r²SCAN+U+rVV10 shifted to the HSE06 gap run on sodium mercury manganese iodide (Na2HgMnI6) [R3, #146] finished: calculated onset above band gap = 0.10 eV, onset of direct absorption at 10 per μm = 3.04 eV, direct absorption at 589 nm = 0.00 per μm, efficiency of an ideal solar cell 0.5 μm thick by direct absorption = 8.4 %
r2SCAN run on HfGe [P63/mmc], started as wurtzite finished: phonon-limited resistivity at 300 K = 22.9 μΩ cm; vs expt.: HfGe (Pnma): resistivity = 160 μΩ cm (polycrystal, 293 K, four-probe)